First-principles data

ordered Ga0.5Al1.5O3 (Pmn2_1, orthorhombic) by r2SCAN -> density 4.27 g/cm^3, E_hull (compound itself excluded from the hull) 18 meV/atom, energy of cohesion 6.05 eV per atom
AlB2-type tantalum diboride by PET-MAD-S 1.6 (machine-learned potential) -> average volume per atom 9.1 Å³ per atom; vs observed: volume 8.93 Å³/atom (diffraction)
K2NbO3(OH) (Pc, monoclinic) by HSE06 -> computed bandgap 3.34 eV
Ba2CdO3 (Pnma, orthorhombic) by r2SCAN -> density 6.38 g/cm^3, energy of cohesion 4.52 eV per atom
MgFe3O6 (R3, rhombohedral) by r²SCAN+U -> maximum on-site magnetic moment 3.90 μ_B, spontaneous magnetization 0.47 T, energetic preference for ferromagnetism over the lowest-lying alternative ordering -148 meV per magnetic atom
K2ThF6 (P-62m) by r2SCAN -> density 4.95 g/cm^3, E_hull (compound itself excluded from the hull) -28 meV/atom, energy of cohesion 5.31 eV per atom; vs observed: density 4910 kg/m³, or 4.91 g/cm³ (hexagonal)
KIBr2Cl2 (I4cm, tetragonal) by r²SCAN+rVV10 -> total magnetic moment per atom 0.00 μ_B/atom
ordered Ba0.5Ca0.5Cl4 (C2/m, monoclinic) by DD-RSH-CAM with spin-orbit coupling -> computed bandgap 6.29 eV
K2PbP4O12 (I-4, tetragonal) by at 0 K, r²SCAN -> largest clamped electro-optic coefficient 4.34 pm/V, maximum ratio of clamped n³r to the dielectric constant in the field direction 1.64 pm/V, constant-strain EO figure of merit n³r in the most favorable direction 18.2 pm/V
L12 VCo3 (111), ISPIN = 1 by PBE -> specific surface energy 2.77 J/m^2
MgZrCu2 (Fm-3m, cubic) by r2SCAN -> density 6.30 g/cm^3, E_hull (compound itself excluded from the hull) -32 meV/atom, energy of cohesion 3.98 eV per atom, D(EF) 0.39 per eV per atom
omega-titanium, 4 GPa by r2SCAN -> min. optical phonon freq. at Γ (imag. as negative) 157.1 cm^-1, phonon-limited in-plane resistivity ρab at 300 K 53.61 uOhm cm, phonon contribution to the c-axis resistivity at 300 K 51.55 uOhm cm, λep 0.423, electron mean free path at 300 K 3.556 nm; vs observed: Ti (P63/mmc) at ambient pressure: resistivity 48 μΩ cm (single crystal, along c, 273 K), electron–phonon coupling constant 0.38 (empirical, from tunnelling, Tc and specific heat); Ti (α, hexagonal close-packed, P63/mmc) at ambient pressure: resistivity 45.35 μΩ cm (single crystal, in the basal plane, 298 K)
Li2CoTeO6 (P1, triclinic), double counting: following, kelvin: 600 by PBEsol+DMFT at 600 K, paramagnetic -> DMFT band gap in the paramagnetic phase 0.7 eV, largest long-time local moment (z component, paramagnetic DMFT) 1.0 μ_B, largest DMFT instantaneous on-site magnetic moment (z component) 1.54 μ_B
MnV2F6 (P42/mnm) by PBE -> maximum on-site magnetic moment 4.15 μ_B, spontaneous magnetization 0.10 T, energetic preference for ferromagnetism over the lowest-lying alternative ordering -38 meV per magnetic atom
calcite-type zinc carbonate by PW91 -> hole eff. mass (directional harmonic avg.) 1.695 mₑ
Tb2Cu2In (201) (P4/mbm, tetragonal) by learned potential, on a structure that it relaxed and DFT didn't -> ΔE_ads of H* (MLFF energy, MLFF-optimised geometry) -0.76 eV, ΔE_ads of CH3 (ML potential for both geometry optimisation and energy) 0.08 eV, ΔE_H* − ΔE_CH3* (ML potential, structure optimized with the same potential) -0.84 eV